First-principles data

DFT (r2SCAN) run on gamma-MoC (P-6m2) finished: states at the Fermi level = 0.19 per eV per atom
DFT (r2SCAN) run on Ti3NbGa2 (P4/mmm) finished: electrons per atom (filled shells, Ti 3d) = 2.9, band centre from the Fermi level (filled shells, Ti 3d) = -1.37 eV, electrons per atom (filled shells, Nb 4d) = 4.4, band centre from the Fermi level (filled shells, Nb 4d) = -1.41 eV, electrons per atom (filled shells, Ga 4s) = 1.2, band centre from the Fermi level (filled shells, Ga 4s) = -6.79 eV
HSE06+D3 run on SbICl2 (No. 14) finished: highest vibration at Γ, without the longitudinal shift, in HSE06 = 334 cm⁻¹, share of the strongest infrared line in the strength of all, in HSE06 = 36 %, strength of the strongest infrared line in HSE06 = 252 km/mol per formula unit, strength per volume of all the infrared lines in HSE06 = 5.54 km/mol per Å³, frequency of the strongest infrared line in HSE06 = 290 cm⁻¹
DFT (r2SCAN) run on Ti5S8 (No. 12) finished: percent change of axes for 1 percent of volume (a) = 0.37, percent change of axes for 1 percent of volume (b) = 0.32, percent change of axes for 1 percent of volume (c) = 0.32
DFT (r2SCAN) run on Hf3Zr3CrBi2 (No. 189) finished: formation energy = -0.25 eV/atom
DFT (r2SCAN) run on TlAgCeF6 (P-31c) finished: field gradient Vzz (F) = -2.74 ×10²¹ V/m², field gradient's asymmetry (F) = 0.26
r2SCAN+rVV10 run on Rb2Sc2Sb2S (No. 139) finished: electrons per atom (filled shells, Sb 5p) = 4.3, band centre from the Fermi level (filled shells, Sb 5p) = -1.65 eV, electrons per atom (filled shells, S 3p) = 4.8, band centre from the Fermi level (filled shells, S 3p) = -4.67 eV
r2SCAN+U shifted to the HSE06 gap run on Ba3Fe2O5Br2 (No. 199) finished: refractive index at long wavelengths = 1.87, electronic permittivity = 3.50, refractive index at 589 nm = 1.91, Abbe number = 29, onset of direct absorption at 1 per μm = 4.50 eV, computed onset above band gap = 0.02 eV
DFT (r2SCAN) run on Ba2MgMoO6 (No. 225) finished: onset of strong absorption (10 per μm) = 3.163 eV, reflectance at 589 nm = 18.18 %, refractive index at 589 nm = 2.486, extinction coefficient at 589 nm = 0.000, refractive index at 193 nm = 1.959, extinction coefficient at 193 nm = 0.061
DFT (r2SCAN) run on GdThPd2 (Amm2) finished: mean Bader charge (Gd) = 1.49 e, mean Bader charge (Th) = 1.56 e, mean Bader charge (Pd) = -1.52 e
DFT (r2SCAN) run on VWMo6 (No. 65) finished: states at the Fermi level per eV per atom of its element (V 3d) = 0.55, states at the Fermi level per eV per atom of its element (W 5d) = 0.29, states at the Fermi level per eV per atom of its element (Mo 4d) = 0.40
hybrid DFT (HSE06) run on Ba(OH)Cl·4H2O (No. 2) finished: computed band gap = 6.41 eV
vdW-DF-cx run on In4HgS3 (No. 13) (remark: doubtful: it includes the strain energy of another functional's geometry) finished: formation energy = -0.47 eV/atom
r2SCAN+rVV10 run on amorphous Al–Hf–Si–O–N (24.5 at.% Al, 11.4 at.% Hf, 6.3 at.% Si, 28.9 at.% O and 28.9 at.% N) (remark: a learned potential made the glass; this method failed its lab check; its conductivities tend to be low) finished: Allen-Feldman thermal conductivity (600 K) = 1.10 W/(m K)
DFT (PBEsol) run on NaPoSeS (P2/c), 2 + 2 superlattice (remark: doubtful) finished: density of states within about 0.4 eV of the Fermi level = 0.236 states/eV per atom
r2SCAN+rVV10 with HSE06 band edges run on Zr3GeO8(001)/indium niobate (010) heterointerface finished: valence offset (film less substrate) = 0.0590 eV, conduction offset (film less substrate) = 0.905 eV
DFT (r2SCAN) run on Sc3C2Sb (No. 194) finished: density = 4.69 g/cm³
DFT (r2SCAN) run on Mn3GeC (No. 140) finished: computed band gap = 0.00 eV
DFT (PBEsol) run on La2Cu3Sn6 (No. 107) finished: computed band gap = 0.00 eV
hybrid DFT (HSE06) run on Ti2ZnAl (I4/mmm) finished: lowest optical phonon at the zone centre (negative if imaginary) = 191.8 cm⁻¹
DFT (r2SCAN) run on CoNi2Cu2 (No. 164) finished: magnetisation = 0.68 T, spin polarisation at Fermi level = -60 %
r2SCAN+rVV10 run on TiN (No. 187) finished: volume = 9.7 Å³/atom; vs measured: TiN (Fm-3m): volume = 9.49 Å³/atom (diffraction)
r2SCAN+rVV10 run on Sr5InS6 (No. 12) finished: field gradient Vzz (In) = -0.136 ×10²¹ V/m², field gradient's asymmetry (In) = 0.41, quadrupole coupling size (In) = 2.53 MHz, highest NQR line (In) = 0.416 MHz
DFT (r2SCAN) run on LuAg2 (No. 139) finished: states at the Fermi level = 0.32 per eV per atom
r2SCAN+rVV10 run on Ba6Pt2P (No. 12) finished: states at Fermi level with spin-orbit coupling = 0.45 per eV per atom
DFT (r2SCAN) run on LaZn4 (No. 139) finished: nearest neighbours (Zn–Zn) = 2.46 Å, nearest neighbours (La–Zn) = 3.32 Å
Eliashberg theory (on r2SCAN's linear response, with PBEsol's spin-orbit correction) run on HfTiN2 (No. 166) finished: Sommerfeld coefficient γ in r2SCAN, with any correction for spin-orbit coupling = 6.59 mJ/(mol K²), superconducting temperature by anisotropic Eliashberg theory in r2SCAN, with any correction for spin-orbit coupling = 11.5 K, electron-phonon coupling λ = 0.80, superconducting temperature by isotropic Eliashberg theory in r2SCAN, with any correction for spin-orbit coupling = 10.6 K, spread of the superconducting gap over the Fermi surface in r2SCAN, with any correction for spin-orbit coupling = 48 %, London penetration depth without defects in r2SCAN, with any correction for spin-orbit coupling = 38 nm
DFT (r2SCAN) run on Sc2IrGa (No. 123) finished: permittivity at 633 nm (ε1) = -0.30, permittivity at 633 nm (ε2) = 20
r2SCAN+rVV10 with HSE06 band edges run on hexagonal molybdenum ditelluride (0001)/hexagonal boron nitride (0001) heterointerface finished: valence offset (film less substrate) = 1.86 eV, conduction offset (film less substrate) = -2.45 eV
DFT (r2SCAN) run on Hf2ZrN4 (No. 63) (remark: without LO-TO splitting) finished: highest zone-center phonon frequency = 718 cm-1
Boltzmann equation in PET-MAD, on a structure that the potential relaxed and DFT didn't run on Y2Ti2O5S2 (No. 139), temperature: 300 finished: mean lattice thermal conductivity at 300 K by the Boltzmann equation in a learned potential = 6.38 W/(m K), lattice thermal conductivity in its best direction at 300 K by the Boltzmann equation in a learned potential = 8.03 W/(m K), lattice thermal conductivity in its worst direction at 300 K by the Boltzmann equation in a learned potential = 3.07 W/(m K), ratio of the best direction's lattice thermal conductivity to the worst's at 300 K by the Boltzmann equation in a learned potential = 2.62, mean lattice thermal conductivity with one isotope of each element at 300 K by the Boltzmann equation in a learned potential = 6.40 W/(m K), mean width of the phonons, as a share of their frequency, at 300 K by the Boltzmann equation in a learned potential = 2.91 %
DFT (r2SCAN) run on MoCo4Ni15 (No. 123) finished: states at the Fermi level = 1.13 per eV per atom